formula, symmetry, system, method, remark, result, experimental value
zinc-blende ZnSe, No. 216, -3% uniaxial strain along [001], DFT (r2SCAN), -, atomic volume 23 Å3/atom, unstrained ZnSe (F-43m): volume 22.76 Å³/atom (diffraction)
α-quartz SiO2, -, Mg(Si)-N(O) pair, hybrid DFT (HSE06), Mg_Si–N_O can rearrange into a lower defect; the host may rearrange around Mg_Si(0), "E_bind (Mg(Si)^0 + N(O)^+ -> (Mg(Si)–N(O))^+, energy released on pairing) 3.86 eV; E_bind (Mg(Si)^0 + N(O)^0 -> (Mg(Si)–N(O))^0, energy released on pairing) 2.82 eV", -
FeSbO4, No. 65, -, r²SCAN+U, -, E_f -1.7 eV per atom, -
Ti5Ta3C4, Cm, "neutral Ta vacancy (site 1 of 3), 24-atom cell", DFT (PBEsol), -, density of states within about 0.4 eV of the Fermi energy 0.589 states/eV per atom, -
vertical Mo0.25W0.75Se2/SnSe2 heterostructure of monolayers, -, -, r²SCAN+rVV10 with HSE06 band edges, -, conduction band lineup (Mo0.25W0.75Se2 measured from SnSe2) 1.428 eV, -
Zr4AlGe, No. 97, -, DFT (r2SCAN), -, EFG tensor eigenvalue Vzz for Zr 6.50 ×10²¹ V/m²; ηQ(Zr) 0.78; abs(CQ) for Zr 27.6 MHz; max. NQR freq. (Zr) 7.58 MHz; EFG tensor eigenvalue Vzz for Al 3.27 ×10²¹ V/m²; ηQ(Al) 0.00, -
bcc Nb, -, silver–vacancy pair moving on the niobium sublattice, DFT (r2SCAN), -, migration barrier for 3D diffusion 0.68 eV; maximum saddle-point energy of jumps in which the solute moves 0.68 eV; diffusion activation energy Q 3.29 eV; vacancy formation energy (Evf) 2.82 eV; binding energy between a solute atom and a vacancy (positive if favourable) 0.21 eV, -
KCu2Se2, No. 139, -, DFT (r2SCAN), -, G 16 GPa; elastic modulus 41 GPa, -